Simulation summary

compound; symmetry; functional; estimated energy of Ce³⁺'s lowest 4f-5d absorption [eV]
Ca10(CO3)(PO4)6; P1; r²SCAN+U ΔSCF, scaled to measurement; 3.70
Ba3 Ca1 Mg1 N6 Si2; Fdd2, no. 43; r²SCAN+U ΔSCF, scaled to measurement; 2.31
La2 O13 P4; C2221, no. 20; PBEsol ΔSCF, scaled to measurement; 4.19
Ca4Mg3H14 (calcium magnesium hydride); P-62m, no. 189; r²SCAN+U ΔSCF, scaled to measurement; 2.93
La3Lu2Al3O12 (lanthanum lutetium aluminum oxide); Ia-3d, no. 230; PBEsol ΔSCF, scaled to measurement; 2.50
Cs3Y2I9 (cesium yttrium iodide); C2/c, no. 15; PBEsol ΔSCF, scaled to measurement; 3.18
Ca1 Ga2 Li2 N4 Sr1; P-1, no. 2; r²SCAN+U ΔSCF, scaled to measurement; 2.06
Li3SrAlO4 (lithium strontium aluminum oxide); P-1, no. 2; r²SCAN+U ΔSCF, scaled to measurement; 2.89